Simulation summary

RbMgAcBr6 (P-31c)
functional: r²SCAN+rVV10
mean Bader charge (Rb): 0.86 e
mean Bader charge (Mg): 1.72 e
mean Bader charge (Ac): 2.18 e
mean Bader charge (Br): -0.79 e

Li2SrSnSe4(100) slab (I-42m, #121), 7.0 Å thick film
functional: PBEsol+D3(BJ)
surface ionization energy: 6.17 eV

Au6Sn12Ge (R-3, #148)
functional: DFT (r2SCAN)
states at the Fermi level: 0.32 per eV per atom

Pt2AlCrO8 (Immm)
functional: DFT (r2SCAN)
mean phonon frequency (Pt): 218 cm-1
mean phonon frequency (Al): 374 cm-1
mean phonon frequency (Cr): 314 cm-1
mean phonon frequency (O): 514 cm-1

La4Ir7Ge6 (Im-3m)
functional: DFT (r2SCAN)
absorption of a small sphere in water (400 to 700 nm): 9.3 μm²/μm³
absorption of a small sphere in water (700 to 1350 nm): 3.3 μm²/μm³

ScPtGa4 (Cmcm, #63)
functional: DFT (r2SCAN)
interband ε2 (0.5 eV): 58
interband ε2 (0.75 eV): 48
interband ε2 (1 eV): 40
interband ε2 (1.25 eV): 33
interband ε2 (1.5 eV): 32
interband ε2 (2 eV): 29

MgTiF6 (R-3, #148), electrons
functional: HSE06 with spin–orbit coupling
remark: The electrons are so heavy that they may hop rather than move in bands, which the calculation assumes
highest power factor over relaxation time (300 K): 7.7 ×10¹⁰ W/(m K² s)
highest power factor over relaxation time (600 K): 5.4 ×10¹⁰ W/(m K² s)
highest power factor over relaxation time (900 K): 3.9 ×10¹⁰ W/(m K² s)

KAgPu2Cl8 (P2/m, #10)
functional: hybrid DFT (HSE06)
calculated least direct gap: 3.49 eV

C13H9BrN2O2 (P2_1, #4)
functional: r²SCAN+rVV10
distance to the next valence band: 0.00 eV

amorphous 57.8Al2O3-14.7B2O3-27.6GeO2 (mol%)
functional: r²SCAN+rVV10
remark: a learned potential made the glass
density: 3.306 g/cm³
Young's modulus: 120.747 GPa
mean coordination of the cations: 4.403
mean bond length: 1.766 Å
formation energy: -2.823 eV/atom

Y3Ag2Ga (P4/mmm)
functional: hybrid DFT (HSE06)
bulk modulus: 67 GPa

C10H16B2N2O2 (C2/c, #15)
functional: r²SCAN+rVV10
hole mass (at 6° from c): 3.9 m_e
hole mass (at 6° from the normal to the bc plane): 15 m_e
hole mass (along b): 17 m_e

Ti2Au8Al (Immm, #71)
functional: DFT (r2SCAN)
colour CIELAB (L*): 77
colour CIELAB (a*): 1
colour CIELAB (b*): -2
colour CIELAB (C*): 2

U4Os7Ge6 (Im-3m)
functional: DFT (r2SCAN)
electrons per atom (filled shells, Ge 4s): 1.2
band centre from the Fermi level (filled shells, Ge 4s): -9.43 eV
electrons per atom (filled shells, Ge 4p): 2.6
band centre from the Fermi level (filled shells, Ge 4p): -3.78 eV

FeSn2 (I4/mcm), +1.5% shear strain between [100] and [001]
functional: WC
net moment: 0.51 μB/atom

TiAl4 (I4/m, #87)
functional: GAM
density of states within about 0.4 eV of the Fermi level: 0.637 states/eV per atom

Y5Co5Al (Cmcm, #63)
functional: DFT (r2SCAN)
volume: 20.0 Å³/atom

Zn7O6S (C2), temperature: 300
functional: hybrid DFT (HSE06)
lattice thermal conductivity along c at 300 K by the Boltzmann equation in HSE06: 23.60 W/(m K)

CaMgSi (P4/nmm, #129)
functional: vdW-DF-cx
volume: 23.0 Å³/atom
experimental value: CaMgSi (Pnma): volume = 22.68 Å³/atom (100 K, diffraction)

Rb2ReBr4F2 (C2/m)
functional: r²SCAN+rVV10
net moment: 0.00 μB/atom

ruthenium/cadmium sulfide (000-1) interface
functional: DFT (r2SCAN)
interface energy: 1.11 J/m²

Al0.5625Ga0.4375Sb/InAs0.8125Sb0.1875 on GaSb(001)
functional: HSE06 with spin–orbit coupling
electron barrier from the first layer into the second: -1.279 eV
hole barrier from the first layer into the second: 0.158 eV
calculated first layer's gap: 1.232 eV
calculated second layer's gap: 0.111 eV

Hg2GeO4 (Fddd, #70)
functional: r²SCAN+rVV10
vibrational free energy (50 K): 57 meV/atom
vibrational free energy (100 K): 53 meV/atom
vibrational free energy (200 K): 37 meV/atom
vibrational free energy (298 K): 12 meV/atom
vibrational free energy (600 K): -100 meV/atom
vibrational free energy (1000 K): -305 meV/atom

VTe2 (P-3m1, #164)
functional: hybrid DFT (HSE06)
calculated band gap: 0.00 eV